DFT results

At the r2SCAN level, Ti3TaIn2 (P4/mmm) (at 5 GPa) shows a change in volume of -3.864 %. According to r²SCAN+rVV10, K4ZrS4 (P-1) has a field gradient Vzz (Zr) of 2.91 ×10²¹ V/m², a field gradient's asymmetry (Zr) of 0.58, a quadrupole coupling size (Zr) of 12.4 MHz and a highest NQR line (Zr) of 3.51 MHz. At the r²SCAN+rVV10 level, the rhombohedral KIrSe2 (0001) surface (#166) shows a surface energy of 0.64 J/m². According to r2SCAN, hexagonal YPd2 (#191) has a unscreened plasma energy of free electrons of 4.87 eV, a least unscreened plasma energy over polarisations of 4.16 eV, a lowest plasmon of 9.04 eV, a sunlight absorbed by an opaque piece of 46 %, a daylight through a 10 nm film of 19 % and a width of hyperbolic range of 0.00 eV. At the r²SCAN+rVV10 level, rhombohedral PbSn3Br8 (#166) shows a volume of 34.2 Å³ per atom. According to r2SCAN, orthorhombic Sr2ZnMoN4 (#59) has an electrons per atom (filled shells, Zn 3d) of 9.9, a band centre from the valence band top (filled shells, Zn 3d) of -5.94 eV, an electrons per atom (filled shells, Mo 4d) of 3.9, a band centre from the valence band top (filled shells, Mo 4d) of -3.55 eV, an electrons per atom (filled shells, N 2p) of 4.4 and a band centre from the valence band top (filled shells, N 2p) of -2.10 eV. According to r2SCAN, GaCrS3 (Pnma) (at 300 K) has a median speed (heat carriers along the best direction) of 2.3 km/s and a median lifetime (heat carriers along the best direction) of 30 ps. According to PBEsol, the (111) surface of LaAu3In4 (P4/mmm) has a surface energy of 0.83 J/m². At the PET-MAD-S 1.6 (machine-learned potential) level, cubic Cs2RbLaF6 (#225) shows a formation energy of -3.52 eV per atom. According to r2SCAN, InGa3P3As (Amm2) (+1% uniaxial strain along [001]) has a volume of 22.3 Å³ per atom. According to r2SCAN, cubic Mn3Al (#225) has a formation energy of -0.16 eV per atom. According to r2SCAN, a chemically disordered alloy of Sn0.5Pt0.5O2 (#136) (remark: The cell didn't keep the structure that is given, since the atoms of one kind of site moved 0.13 Å together, so its values are those of a distorted form) has a mixing energy of -0.3 meV/atom, an interaction parameter of -0.004 eV per shared site, a net spin moment of 0.00 μB/atom, a density of 9.13 g/cm³ and a volume above Vegard's law of -0.2 %. According to r²SCAN+rVV10, Cs3RbOCl2 (Immm) has a quadrupole coupling size (O) of 1.11 MHz, a highest NQR line (O) of 0.333 MHz, a field gradient Vzz (Cl) of -1.46 ×10²¹ V/m², a field gradient's asymmetry (Cl) of 0.90, a quadrupole coupling size (Cl) of 2.88 MHz and a highest NQR line (Cl) of 1.62 MHz. At the HSE06 level, tetragonal RbK2Ni2F7 (#139) shows a sizes of the largest moments within atomic spheres (Ni) of 1.75 μB. At the revTPSS level, cubic Pb2FeNbO6 (#225) (remark: not the ground state) shows a volume of 12.9 Å³ per atom. At the SevenNet-l3i5 (machine-learned potential) level, orthorhombic gadolinium scandate (uniaxial strain ∥ [100]: +2%) (remark: without LO-TO splitting) shows a highest zone-center phonon frequency of 624 cm⁻¹. Measurements on unstrained GdScO3 (Pnma) find a highest zone-centre phonon of 669 cm⁻¹ (single crystal, polarized Raman scattering at room temperature). According to r2SCAN, CoNi3Cu2 (P-3m1) has a shear modulus of 81.7 GPa, a Young's modulus of 215 GPa, a Poisson ratio of 0.32, a density of 9.19 g/cm³, a hydrostatic bulk modulus of 195 GPa and a universal anisotropy index of 1.2. According to r²SCAN+rVV10, rhombohedral MgIn6Cl8 (#148) has a calculated least direct gap of 2.73 eV. According to a search for surface states (r²SCAN), MgCdZn2Be4Te8 (P1) (remark: may differ on a face or cut of like energy) has a calculated reach of empty surface states into the gap of 0.05 eV, a calculated reach of filled surface states into the gap of 0.00 eV and a calculated part of the gap that surface states fill of 0.05 eV. At the r²SCAN with HSE06 band edges level, the oxygen vacancy (VO) in rhombohedral CaGe(BO3)2 (#148) (at the defect's most favorable μ limit) shows a formation energy with Fermi level at valence band top (charge +2) of -4.24 eV, a formation energy with Fermi level at valence band top (charge +1) of -0.36 eV, a formation energy with Fermi level at valence band top (charge 0) of 3.08 eV, a formation energy with Fermi level at valence band top (charge -1) of 8.91 eV and a formation energy with Fermi level at valence band top (charge -2) of 14.86 eV. At the r²SCAN + spin-orbit coupling level, monoclinic KAl2O2(PO4) (#15) shows a valence spin splitting of 0.00 meV, a valence spin splitting coefficient α of 0.00 eV Å, a conduction spin splitting of 0.00 meV and a conduction spin splitting coefficient α of 0.00 eV Å. At the r²SCAN+rVV10 with HSE06 band edges level, lithium at the calcium position (LiCa) in orthorhombic Ca3In2As4 (#58) (2a (0, 0, 0), allowed μi giving the lowest defect ΔHf) shows a formation energy with Fermi level in mid gap of 0.09 eV. According to HSE06, trigonal CsDyMnCl6 (#149) (remark: 4f moments left out) has a sizes of the largest moments within atomic spheres (Mn) of 4.51 μB. At the r2SCAN level, tetragonal In5SnBi (#123) shows a states at Fermi level with spin-orbit coupling of 0.45 per eV per atom. According to r2SCAN, trigonal B3P2Sb (#156) (biaxial ε∥ = +1.5%, (0001) plane) has a volume of 14.1 Å³ per atom. At the PBEsol level, LiIn3Sb2Te2 (P-4m2) shows a formation energy of -0.32 eV per atom. At the r2SCAN level, KSb4F13 (I-4) shows a vibrational free energy (50 K) of 43 meV/atom, a vibrational free energy (100 K) of 38 meV/atom, a vibrational free energy (200 K) of 20 meV/atom, a vibrational free energy (298 K) of -7 meV/atom, a vibrational free energy (600 K) of -131 meV/atom and a vibrational free energy (1000 K) of -354 meV/atom. At the r2SCAN level, trigonal BiRhTiO6 (#149) (at T = 300 K) (remark: metallic, and in good metals electrons carry most of the heat; the lattice part leaves out scattering by electrons, so may be too high) shows a lattice thermal conductivity of 5.4 W/(m K), an isotopically pure lattice thermal conductivity of 5.4 W/(m K), a lattice thermal conductivity in 100 nm grains of 3.7 W/(m K), a lattice thermal diffusivity of 2.0 mm²/s, an isochoric heat capacity of 2.75 MJ/(m³ K) and a heat capacity weighted anharmonic linewidth percent of frequency of 2.3. According to PBEsol, trigonal Cu2FeAlO4 (#164) (biaxial ε∥ = +2%, (10-10) plane) has a density of states within about 0.2 eV of the Fermi level of 0.375 states/eV per atom, a spin polarisation near the Fermi level of -99.66 %, a largest spin moment on one atom of 1.003 μB and a mean in-plane stress, positive in tension of 7.728 GPa. According to r2SCAN, orthorhombic ScZr3Al2 (#62) has a reflectance (450 nm) of 53 %, a reflectance (550 nm) of 56 %, a reflectance (633 nm) of 58 % and a reflectance (650 nm) of 58 %. At the r²SCAN+rVV10 level, monoclinic BaScTe3 (#12) shows an electron mass (at 4° from c) of 0.25 m_e, an electron mass (along b) of 4.1 m_e and an electron mass (at 4° from the normal to the bc plane) of 6.4 m_e. According to r2SCAN, the neutral tin vacancy (VSn) in hexagonal Pt2Sn3 (#194) (Wyckoff position 4f (1/3, 2/3, 0.57), Sn-rich conditions) has a formation energy of 1.15 eV.